First-principles data

We ran r²SCAN+rVV10 on La6PTe3S2 (space group C2/m) and found that its calculated E_g is 0.00 eV.
When Si4GeSn3 (space group Pmm2) (at 2 GPa) is calculated with HISS, the calculated E_g is 0.59 eV.
We ran PBEsol on Sc6PAs5(010) surface (space group C2/m) (17.1 Å film) and found that its calculated E_g is 0.00 eV.
We ran RPBE on PbB4O7 (space group Pmn21) and found that its calculated E_g is 4.29 eV.
When Na4SeS (space group P4/mmm) is calculated with r²SCAN+rVV10, the calculated E_g is 2.79 eV.
We ran WC on In2AlGaS4 (space group P1) and found that its calculated E_g is 0.39 eV.
When TaW2Ti (space group C2/m) is calculated with r²SCAN, the calculated E_g is 0.00 eV.
When BaCoPuS3 (space group Cmcm) is calculated with HSE06, the calculated E_g is 0.49 eV.
We ran HSE06 on LaScCu2 (space group Fm-3m) and found that its calculated E_g is 0.00 eV.
When C13H12N4O2 (space group P2_1/m) is calculated with HSE06, the calculated E_g is 2.41 eV.
We ran AM05 on La3RuZn2 (space group P4/mmm) (-2.4% biaxial strain in the (001) plane, other dimensions held) and found that its calculated E_g is 0.00 eV.
When Ag2TeBr6 (space group R-3) (R3 order with 67% unlike pairs) is calculated with HSE06+D3(BJ), the calculated E_g is 2.89 eV.
When Y6Au4AlGa (space group Pmmm) is calculated with HSE06, the calculated E_g is 0.00 eV.
We ran an optimally tuned hybrid with spin-orbit coupling on TlBaMg3V3O12 (space group C2/c) and found that its calculated E_g is 4.97 eV.
When Ag2CuAsS4 (space group I-42m) is calculated with HSE06, the calculated E_g is 1.02 eV.
When Mg4BeSi5F30 (space group P1) is calculated with r²SCAN, the calculated E_g is 8.84 eV.
When InGaZnO4 (space group R3m) is calculated with HSE03, the calculated E_g is 2.70 eV. In the lab, InGaZnO4 (R-3m) shows a band gap of 3.27 eV (powder, optical gap).
When Co2Pt2Ni3 (space group R-3m) (-3.6% uniaxial strain along [1-100], other dimensions held) is calculated with PBEsol, the calculated E_g is 0.00 eV.
When Ir4Pt5 (space group I4/mmm) is calculated with HSE12s, the calculated E_g is 0.00 eV.
When CsBa2UO5 (space group Immm) is calculated with r²SCAN+U, the calculated E_g is 2.28 eV.
When Sr4Bi2Sb (space group I-42d) is calculated with HSE06, the calculated E_g is 0.00 eV.
We ran WC on SrMgAg4Sn2 (space group R-3m) and found that its calculated E_g is 0.00 eV.
When GaB4N3P2 (space group R3m) is calculated with r²SCAN, the calculated E_g is 0.65 eV.
When YTaN2O(010) surface (space group Pmc2_1) (18.4 Å film) is calculated with HISS+SOC, the calculated E_g is 3.81 eV. In the lab, bulk YTaN2O (alloy, Pnma) shows a band gap of 2.1 eV (diffuse reflectance).